Calculated properties

SevenNet-l3i5 (machine-learned potential) predicts that HfZrCN in P3m1 has a lowest zone-center optical phonon frequency (negative if imaginary) of 152.4 cm^-1.
r2SCAN with independent particles and HSE06's gap, at long wavelengths predicts that ZrOS in P213 has a zero-frequency birefringence at the independent-particle level of 0.000 and a n(0) (IPA) of 2.56.
r2SCAN+rVV10 gives Ba2AsCl in C2/c a highest value of the Brillouin figure n⁷p²/(ρv) of 1669 10⁻⁹ m² s/kg, a pressure coefficient of the mean refractive index of 43.02 10⁻³ per GPa, a stress-optical constant C_max of 20.72 per TPa and a highest AO figure of merit for longitudinal acoustic waves of 74.39 10⁻¹⁵ s³/kg.
HSE06 gives GaYK2Te4 in I-4 a theoretical E_gap of 2.08 eV.
PET-OMAD-S (machine-learned potential) gives D022 Al3V in I4/mmm a mean atomic volume of 14.4 A^3/atom.
PBE0@PBE gives alpha-CaF2 ((001) biaxial strain, ε = +3%) a theoretical E_gap of 9.85 eV. In experiments on unstrained CaF2 (Fm-3m), the optical gap is 11.11 eV (single crystal, synchrotron normal-incidence reflectance).
r²SCAN predicts that BaZn(CO3)2 in P63/m has a signed distance to the hull of all other phases (positive above) of 25 meV atom⁻¹.
PBEsol gives NiSe in P63/mmc (in the NiS lattice) a K_0 of 261 GPa.
r2SCAN+rVV10 fit to orders gives Ni2Cs3I7 in I4/mmm (transition: Néel) a θ_CW (fit to energies of magnetic configurations) of -1007 K, a spin-wave bandwidth (total-energy mapping method) of 195 meV and a spin-wave velocity v_sw from exchange constants fitted to different magnetic orders of 111.2 km s⁻¹.
r²SCAN predicts that Cd2MgY in Fm-3m has an electrical resistivity at 300 K of 11.0 uOhm cm.
r²SCAN predicts that Sc2Ti2O7 in Fd-3m has a density of 4.20 g/cm3 and an atomization energy per atom of 6.88 eV atom⁻¹.
WC gives rhombohedral NaN3 (remark: doubtful: it includes the strain energy of another functional's geometry) an E_form of -0.13 eV atom⁻¹. Measurements on it find a formation enthalpy of 22 kJ/mol (298 K).